Calculated properties

According to r2SCAN+rVV10, NbMo3Se2Te6 [P3m1] has a density of states within about 0.4 eV of the Fermi level of 0.215 states/eV per atom, a spin polarisation near the Fermi level of -14.44 % and a largest spin moment on one atom of 0.543 μB.
At the r2SCAN meta-GGA level, HgAl4O7 [C2/c] shows a mean Bader charge (Hg) of 1.14 e, a mean Bader charge (Al) of 2.57 e and a mean Bader charge (O) of -1.63 e.
At the HSE12s level, In2AlNSb2 [P3m1] (at 6 GPa) shows a volume of 23.5 Å³/atom.
According to r2SCAN meta-GGA, TbWB4 [Pbam] has a bulk modulus of 230 GPa.
At the r2SCAN+U shifted to the HSE06 gap level, Tl3Fe2PaO6 [P-3m1] shows a calculated onset above band gap of 0.15 eV, an onset of direct absorption at 10 per μm of 2.58 eV, a direct absorption at 589 nm of 0.00 per μm and an efficiency of an ideal solar cell 0.5 μm thick by direct absorption of 12.0 %.
At the r2SCAN meta-GGA level, Rb2Ti2O5 [C2/m] shows an electron effective mass of 3.50 m_e.
At the DFT (PBE) level, alpha-SrSiO3 [C2/c] shows a lattice constant a of 12.479 Å, a lattice constant b of 7.230 Å and a lattice constant c of 10.979 Å. Experimentally, SrSiO3 (C2/c) has a = 12.305, b = 7.129, c = 10.861 Å (single crystal, single-crystal diffraction, on the paper's own axes).
At the r2SCAN+rVV10 level, La4CuTe3 [P2/c] shows a states at the Fermi level per eV per atom of its element (La 5d) of 0.95, a states at the Fermi level per eV per atom of its element (La 4f) of 0.10, a states at the Fermi level per eV per atom of its element (Cu 3d) of 0.063, a states at the Fermi level per eV per atom of its element (Te 5s) of 0.006 and a states at the Fermi level per eV per atom of its element (Te 5p) of 0.071.